Within r²SCAN+rVV10, the (010) surface of HgSnSe (Cmme) (ending in SnSe over Hg and, on the other side, ending in Hg over SnSe) is found to have an average surface energy of 0.38 J/m2 and a mean surface stress (fxx + fyy)/2 (tension positive) of 0.1 N/m.
Within DFT-r2SCAN, Co₃RhSi₂ (Pmn2₁) is found to have a V/N of 11 Å^3/atom.
Within DFT-r2SCAN, CaCo2GeC (Cmcm) is found to have a CIELAB lightness of 77, an a* value of -1, a b* of 3 and a chroma C* of 4.
TlScMo₂O₈ (P3̄m1) was studied in DFT-r2SCAN, where its pressure coefficient of the band gap dE_g/dP equals -207 meV/GPa, its theoretical hydrostatic deformation potential of the gap (dE_g/dlnV) equals 6.92 eV, its theoretical direct-gap volume deformation potential aV equals 6.81 eV and its incompressibility K equals 33.4 GPa.
Fe₃Pt₅ (Ibam) was studied in r²SCAN with spin–orbit coupling, where its MCA constant equals 3.94 MJ/m³, its anisotropy energy E_ani equals 0.94 meV per magnetic atom, its anisotropy field equals 8.3 T, its magnetic hardness parameter √(K/(μ₀M_s²)) equals 1.86, its BH_max limit equals 284 kJ/m³ and its net spin magnetization equals 1.19 T.
Li₄RhIn (P2₁/m) was studied in DFT-r2SCAN, where its closest Li–Li contact distance equals 2.41 angstrom, its first-neighbor distance r(Li–Rh) equals 2.66 angstrom and its first-neighbor distance r(Rh–In) equals 2.68 angstrom.
Within r²SCAN+U, FeCr₂V₃(PO₄)₆ (P1) is found to have a hull distance of 56 meV per atom and a calculated density of 3.47 g cm⁻³.
KH₇C₃O₃ (C2/m) was studied in r²SCAN+rVV10 shifted to the HSE06 gap, where its absorption threshold for vertical transitions at α = 1 μm⁻¹ equals 6.11 eV, its theoretical absorption onset energy minus bandgap equals 0.59 eV, its absorption threshold for vertical transitions at α = 10 μm⁻¹ equals 6.67 eV, its α at 589 nm (direct transitions only) equals 0.00 per μm and its ideal solar cell efficiency for a 0.5 μm thick absorber with direct absorption only equals 0.0 %.
Within DFT-HSE06, Mg₃VRh₄ (R3̄m) is found to have a density of states within about 0.2 eV of the Fermi energy of 0.394 states/eV per atom.
Within DFT-r2SCAN, CoRh₄ (R3̄m) is found to have a Co magnetic moment of 2.17 Bohr magnetons.
Fm-3m Pt(100) on P4/nmm SnO(001) was studied in r²SCAN+rVV10, where its minimum atom–atom distance between film and substrate equals 2.76 angstrom and its interfacial dipole shift equals 1.55 eV.
Measurements on C7H5NO5Sr (P-1) find a volume of 10.21 Å³/atom (293 K, diffraction). Within r²SCAN+rVV10, C₇H₅NO₅Sr (P1̄) is found to have a V/N of 10 Å^3/atom.
C₂H₁₄N₂O₁₆P₄Sc₂ (P2/c) was studied in r²SCAN+rVV10, where its electric field gradient Vzz at N equals 2.20 ×10²¹ V/m², its EFG asymmetry parameter η at the N site equals 0.38, its unsigned quadrupole coupling constant (QCC) of N equals 1.09 MHz, its highest zero-field quadrupole resonance frequency of the N nuclei equals 0.918 MHz, its electric field gradient Vzz at C equals 3.89 ×10²¹ V/m² and its EFG asymmetry parameter η at the C site equals 0.40.
Ca2InSn (Fm-3m) was studied in DFT-r2SCAN, where its theoretical E_gap equals 0.0 eV.
SrSnN (P4/nmm) was studied in DFT-r2SCAN, where its real relative permittivity (n² − k²) at 633 nm equals 0.69 and its imaginary part of the dielectric function at 633 nm equals 2.4.
An O_P center in CdAsP (I2₁2₁2₁) (in the growth limit that most favours this defect) was studied in r²SCAN with HSE06 band edges (remark: further charges may be stable), where its formation energy E_f of the defect with charge +1 for a Fermi level at the top of the valence band equals 1.54 eV and its formation energy E_f of the defect with charge -1 for a Fermi level at the top of the valence band equals 3.67 eV.
Within r²SCAN+U, SrLaNiRuO6 (Pc) is found to have a hull distance of 0.0 meV per atom and a calculated density of 6.58 g cm⁻³.
Within DFT-r2SCAN, Ti3GeC (Cmcm) is found to have a r2SCAN square-wire resistivity ρ (w = 8 nm, T = 300 K, any SOC correction included) of 23.0 μΩ·cm, a Drude relaxation time at room temperature (r2SCAN, with any spin-orbit correction) of 11.5 fs, a r2SCAN Ziman electron-phonon resistivity at 77 K, SOC-corrected where applicable of 2.68 μΩ·cm, a ħω_p (r2SCAN, incl. any SOC correction) of 3.80 eV, a d ln ρe-ph/dT at room temperature (r2SCAN, SOC-corrected where applicable) of 0.413 % per K and a ρ_max/ρ_min over crystal directions of 3.34.
Within r²SCAN+U, BaCu(TeO₃)₂ (C2/c) is found to have a Curie–Weiss temperature of -12 K.
EuBN₂ (R3̄c) was studied in DFT-r2SCAN, where its wavelength of the dip in R(λ) equals 450 nm and its reflectivity at the bottom of the spectral dip equals 9 %.
Within DFT-r2SCAN, YPdAl (Pnma) is found to have a mean Bader effective charge QB of Y of 1.64 e, a mean Bader effective charge QB of Pd of -2.55 e and a mean Bader effective charge QB of Al of 0.90 e.
In experiments on HoB6 (Pm-3m), the work function is 3.42 eV (Richardson constant 13.9 A/cm2K2). Within DFT-r2SCAN, the (211) surface plane of holmium hexaboride (HoB₆) (Pm3̄m) is found to have a vacuum work function of 4.5 eV.
Within DFT-HSE06, K3Tl3NiBr8 (R-3m) is found to have a largest magnitude of the magnetisation integrated over one Ni-centred atomic sphere of 1.69 Bohr magnetons.
Pd₂TeSeS₂ (P2₁) (2/2 superlattice) was studied in r²SCAN0, where its theoretical E_gap equals 2.4 eV.
A Cd_B center in CsBC₄N₄ (C2/c) (on 1 of 4 sublattice sites) was studied in BEEF-vdW, where its total spin magnetic moment of the cell equals 1 Bohr magnetons and its largest atomic spin magnetic moment equals 0.101 Bohr magnetons.
Within r²SCAN+rVV10, amorphous Ta₀.₅Ti₀.₅O₂.₂₅ (remark: a learned potential made the glass) is found to have a specific heat capacity in the harmonic approximation at 500 K of 0.472 J/g·K and a specific heat capacity in the harmonic approximation at 600 K of 0.490 J/g·K.
Within DFT-r2SCAN, Na₃Fe₂S₄ (Pnma) is found to have a Pugh's ratio B/G of 1.58, a P-wave velocity VP of 4.23 km s⁻¹, a sound velocity vT (shear mode) of 2.48 km s⁻¹, an average acoustic velocity of 2.75 km s⁻¹, a θ_Debye of 298 K and a minimum phonon thermal conductivity of 0.68 W/(m·K).
indium oxyfluoride (InOF) (P4₁2₁2) was studied in DFT-r2SCAN, where its 5s-projected electron count per In site in the occupied bands equals 0.5, its occupied In 5s band centre relative to the VBM equals -4.83 eV, its 5p-projected electron count per In site in the occupied bands equals 0.6, its occupied In 5p band centre relative to the VBM equals -3.30 eV, its 2p-projected electron count per O site in the occupied bands equals 5.0 and its occupied O 2p band centre relative to the VBM equals -1.51 eV.
YMg2Zn2 (I4/mmm) was studied in DFT-r2SCAN, where its avg. Bader vol. (Y) equals 18.6 Å^3, its avg. Bader vol. (Mg) equals 8.3 Å^3 and its avg. Bader vol. (Zn) equals 34.8 Å^3.
Na₃La₂NdTe₆ (C2/m) was studied in r²SCAN+rVV10, where its formation energy from the elements equals -1.6 eV/atom.
Within DFT-r2SCAN, HfSn₂S₆ (R3̄) is found to have an electron effective mass of 0.50 m_e.
La₂Ti₄CoIr₃ (Amm2) was studied in DFT-PBEsol, where its V/N equals 19 Å^3/atom.